antiperovskite Ca3NSb, -1.6% axial strain in the [001] direction
functional: RPBE
reciprocal of the direction-averaged inverse hole effective mass: 0.176 m_e
energy difference ΔE with respect to the unstrained lattice: 2.118 meV/atom
applied uniaxial stress (σ > 0 for tension): -1.832 GPa

MgCs2H4 (Pnma, orthorhombic)
functional: r2SCAN+rVV10
volume: 23 A^3/atom
expt.: volume = 23.59 Å³/atom (diffraction)